Computed values

- In1 N2 Sc1 [P3m1, #156]: DFT-LDA (remark: doubtful) hole mass (harmonic mean over directions) 0.645 m_e
- Nb1 Pd1 Si1 [Pnma, #62]: r²SCAN root-mean-square Fermi velocity 2.79 10⁵ m/s, ratio of the highest to the lowest plasma frequency 1.12
- Ba1 Ge3 Pd5 [Cmcm, #63]: r²SCAN magnetic moment 0.0 μB per atom
- Ga3Al2Sb5 [C2]: HSE06@PBE calculated smallest direct gap 1.198 eV; vs expt.: Al0.4Ga0.6Sb (alloy, F-43m): band gap 1.16 eV (300 K, cast ingot, p-type 8.6e17 to 2.8e18 cm-3, optical)
- K1 Pb4 Pt3 [R3̄m, #166]: r²SCAN magnetic moment 0.0 μB per atom
- SnPbTe2 [P4/mmm]: GGA-PBEsol (remark: doubtful) mean linear thermal expansion coefficient at 300 K 21.47 10⁻⁶/K, mean Grüneisen parameter at 300 K 2.412
- As1 Li1 Mg1 [F4̄3m, #216]: DFT-LDA hole mass (harmonic mean over directions) 0.268 m_e
- rock-salt barium monotelluride [Fm3̄m, #225]: r²SCAN density 4.997 g/cm³, mean distance to the nearest neighbour 3.531 Å, lattice constant a 7.062 Å, mean distance from the Te site to its 6 nearest neighbours 3.531 Å; vs expt.: density 5.13 g/cm³ (298 K), a = 7.007 Å (experiment)
- Ba1 Ir2 [Fd3̄m, #227]: r2SCAN+rVV10 largest atomic moment 0.27 μB, magnetisation 0.10 T, size of the spin polarisation at Fermi level 0.0 %, lead of parallel spins over the best other order 6 meV per magnetic atom
- Be2SiO4 [Pmn21]: HSE calculated least direct gap 8.13 eV, density 2.99 g/cm³, energy above competing phases 76 meV/atom; vs expt.: Be2SiO4 (R-3): band gap 8.5 eV (single crystal, 300 K, estimate from VUV reflection and luminescence excitation spectra); Be2SiO4 (phenacite, R-3): density 2.96 g/cm³ (from X-ray cell)
- K1 Na2 P1 [Fm3̄m, #225]: AFQMC on cohesion (against r2SCAN) correction by AFQMC to the cohesive energy 0.03 eV per atom
- Co6 Nb1 W1 [P6̄m2, #187]: WC volume 11 Å³ per atom
- Al3 Ge3 Ti10 [P6̄2m, #189]: r²SCAN magnetic moment 0.0 μB per atom
- Au2 Ca1 [I4/mmm, #139], wavelength: 633, thickness: 10: GGA-PBEsol redness a* -8, yellowness b* 21, chroma C* 22, share of sunlight that a flat surface absorbs 41 %, transmittance of daylight through a film 10 nm thick 27 %, width of the hyperbolic range of photon energy 0.00 eV
- Co2 K1 Sn2 [I4/mmm, #139], NSP calculation: r²SCAN volume 23 Å³ per atom
- ZnGeN₂ (zinc germanium dinitride) [R3̄m, #166], under biaxial strain of -0.5% in the (0001) plane: GGA-PBEsol elastic constant C33 433.3 GPa, elastic constant C44 56.57 GPa, energy relative to the unstrained cell 1.015 meV/atom, mean in-plane stress, positive in tension -2.698 GPa, Poisson's ratio (Hill average) 0.297, longitudinal speed of sound in a polycrystal 7.058 km/s